With r2SCAN+U+rVV10, we obtain for copper metasilicate (CuSiO₃) (Pmma, no. 51) a volume per atom of 11.2 Å3/atom. Experiment gives CuSiO3 (R-3) a volume of 15.50 Å³/atom (diffraction).

Calculations on ZnBeSb₂ (P4₂/mmc, no. 131) (start: HSE06) with G0W0 from HSE06 with spin-orbit coupling yield a G0W0 class margin of 0.25 eV, a signed inversion gap at the G0W0 level (negative when bands are inverted) of -0.70 eV and a lasting inversion energy from one-shot GW of 0.00 eV.

Calculations on Mg on Zr's site next to N on O's site in monoclinic ZrO2 (P21/c) with DFT-HSE06 (remark: Mg_Zr–N_O(+5) has rearranged away from the named sites; Mg_Zr–N_O(+5) may not be converged) yield a trap level Et − Ev (3+/5+) of 1.10 eV and a trap depth Ec − Et (3+/5+) of 4.11 eV.

With DFT-PBEsol, we obtain for Al₂CuRh (Fm-3m, no. 225) (remark: without LO-TO splitting) an ω_max(Γ) of 312 cm^-1.

Calculations on Ag₅Pd₆Nb (Cmmm, no. 65) with DFT-r2SCAN yield an unscreened plasma energy of the conduction electrons of 4.11 eV, a smallest principal value of unscreened ħω_p of 3.50 eV, a −ε′/ε″ (633 nm) of 0.13, a total solar absorptance of an opaque surface of 37 %, a light transmittance τv of a 10 nm layer of 14 % and a bandwidth of hyperbolic dispersion of 0.00 eV.

With r2SCAN+rVV10, we obtain for KSrTaS4 (P21/m) a VB1–VB2 splitting of 0.02 eV.

With a hydrogen-like model (on r2SCAN's band mass), we obtain for a silver vacancy (VAg) in CdAg₂SiSe₄ (Pmn2₁, no. 31) (remark: a hydrogen-like estimate) an acceptor level position above Ev of 0.09 eV and a depth of the deepest CTL from the closest band edge of 0.09 eV.

Calculations on CoNi2Ga (P4/mmm) (on the lattice of PtNi2Ga) with DFT-r2SCAN (remark: without LO-TO splitting) yield an ω_max(Γ) of 227 cm^-1.

With DFT-r2SCAN, we obtain for AlGa₃Hf₃ (Cmcm, no. 63) a Vzz(Al) of -0.86 ×10²¹ V/m², an asymmetry parameter η of the Al EFG tensor of 0.89, a magnitude of CQ(Al) of 3.05 MHz and an Al NQR frequency ν_NQR (highest line) of 0.821 MHz.

Calculations on a PbZrO₃/SrHf₀.₇₅Ti₀.₂₅O₃ heterostructure, pseudomorphic on PrScO₃(001) with a dielectric-dependent hybrid + SOC yield a VBO (PbZrO₃ relative to SrHf₀.₇₅Ti₀.₂₅O₃) of 1.148 eV, a calculated band gap of PbZrO₃ of 3.365 eV and a calculated band gap of SrHf₀.₇₅Ti₀.₂₅O₃ of 4.871 eV.

With DFT-r2SCAN, we obtain for perovskite-type copper(II) tantalate (Pmmm, no. 47) a valence-band effective DOS at room temperature of 1e+20 cm^-3, a valence-band separation Ev1 − Ev2 within the VBM spin channel of 0.00 eV and a ΔE to VB top of opposite spin of 0.21 eV.

With DFT-r2SCAN, we obtain for RhNiF₆ (R-3, no. 148) a calculated energy band gap of 0.24 eV.

With DFT-r2SCAN, we obtain for Sn-119 Moessbauer spectrometry of SnAg₂Sc₃ (Cmmm, no. 65) an isomeric shift of Sn referred to CaSnO₃ or SnO₂ of 1.85 mm/s, a quadrupolar splitting for Sn of -0.25 mm/s, a Vzz(Sn) of 2.71 ×10²¹ V/m² and an asymmetry parameter η of the Sn EFG tensor of 0.89.

With r2SCAN+rVV10, we obtain for C₁₂H₁₄Cl₄N₄O₂Pt (P-1, no. 2) a 5d orbital population per Pt atom (occupied states) of 8.6, an occupied Pt 5d band center relative to the valence band maximum of -1.52 eV, a 2p orbital population per C atom (occupied states) of 2.4, an occupied C 2p band center relative to the valence band maximum of -5.82 eV, a 2p orbital population per O atom (occupied states) of 4.7 and an occupied O 2p band center relative to the valence band maximum of -3.50 eV.

With GFN1-xTB (tight binding), we obtain for Al2PAs (I-42d) a volume per atom of 21.4 Å3/atom.

Calculations on lutetium(III) oxide (Lu₂O₃) (R-3c, no. 167) with DFT-r2SCAN yield an rms vibrational amplitude of lutetium along a single axis at T = 0 K of 0.029 Å and an rms vibrational amplitude of oxygen along a single axis at T = 0 K of 0.054 Å.

With r2SCAN's bands fitted to HSE06's (with spin-orbit coupling), we obtain for ordered SnSe₀.₅S₀.₅ (Pmn2₁, no. 31) (temperature: 600, bands: hse06, carriers: holes, doping: 19) a HSE06+SOC band gap of the bands used of 1.01 eV.

With Hartree-Fock+SOC, we obtain for HgLiAgSiS₄ (I-4, no. 82) a volume per atom of 23.5 Å3/atom.

Calculations on PdNiGe (P-62m, no. 189) with DFT-r2SCAN yield an unscreened plasma energy of the conduction electrons of 4.06 eV, a smallest principal value of unscreened ħω_p of 3.86 eV, a lowest plasmon frequency of 17.36 eV, a −ε′/ε″ (633 nm) of 0.05, a total solar absorptance of an opaque surface of 43 % and a light transmittance τv of a 10 nm layer of 25 %.

With DFT-r2SCAN, we obtain for Ga₉Pd₂Mg₃ (Immm, no. 71) a color coordinate L* of 85, a CIELAB a* of 1, a CIELAB b* of -1 and a C* value in CIELAB color space of 2.

Calculations on TaRuSb(110) (F-43m) on an YF₃(010) (Pnma) substrate with r2SCAN+rVV10 with HSE06 band edges yield a VBO (TaRuSb relative to YF₃) of 6.36 eV and a CBO (TaRuSb relative to YF₃) of -2.71 eV.

Calculations on SbBSe (R-3m) with rev-vdW-DF2 yield a density of states within about 0.2 eV of the Fermi energy of 0.139 states/eV per atom.

Calculations on CoCu₂Se₄ (C2/m, no. 12) with DFT-r2SCAN yield a bandwidth of hyperbolic dispersion of 0.00 eV and a mean imaginary part of the interband dielectric function from 800 to 2500 nm of 46.

Calculations on ordered Zr₀.₆Ti₀.₄N (Immm, no. 71) with r2SCAN+D3(BJ)+SOC yield a volume per atom of 11.0 Å3/atom.

Calculations on ScLiSeTe (P3m1, no. 156) with DFT-PBEsol yield a K0 of 41 GPa.

Calculations on ZnGeSe₂ (R3m, no. 160) with r2SCAN+rVV10 yield a volume per atom of 23.6 Å3/atom.

With PET-OMat-S (machine-learned potential), we obtain for ZnNiLu₂O₆ (C2/m, no. 12) (remark: without LO-TO splitting) an ω_max(Γ) of 651 cm^-1.

With r2SCAN + SOC, we obtain for p-type carriers in AlAuS₂ (P6₃/mmc, no. 194) a thermopower at 600 K for a doping level of 1e+18 cm⁻³ of 749 μV/K, a thermopower at 600 K for a doping level of 1e+19 cm⁻³ of 551 μV/K, a thermopower at 600 K for a doping level of 1e+20 cm⁻³ of 355 μV/K and a thermopower at 600 K for a doping level of 1e+21 cm⁻³ of 183 μV/K.

Calculations on ZrAg₂K₂Te₄ (C222, no. 21) with DFT-PBEsol yield a hole conductivity effective mass (directional harmonic mean) of 0.569 m0, a G_VRH of 9.24 GPa, a polycrystalline Young's modulus (Hill) of 24.46 GPa, an isotropic Poisson ratio (VRH) of 0.323, a polycrystalline longitudinal elastic wave velocity vl of 2.626 km/s and a transverse sound velocity vt of the polycrystalline aggregate of 1.341 km/s.

With DFT-HSE06, we obtain for La₂C (P4/mmm, no. 123) a calculated energy band gap of 0.00 eV.

With PBEsol+DMFT at 600 K with a fixed double counting, we obtain for TiNbFe2 (Fm-3m) (double counting: fixed, bands: pbesol, kelvin: 600) a smaller of the magnetic-ion shares of the valence and conduction band edge states in DMFT, taken as 0 when no gap exists or a wide band sets it of 0.00 %.

With r2SCAN+rVV10 shifted to the HSE06 gap, we obtain for MoKRbSe₄ (P2₁/m, no. 11) a calculated absorption onset energy minus bandgap of 0.13 eV, a direct absorption edge (α = 10 μm⁻¹) of 2.06 eV, an α_direct at λ = 589 nm of 14 per μm and a limiting efficiency of a 0.5-micrometre-thick solar cell based on the direct absorption spectrum of 25.1 %.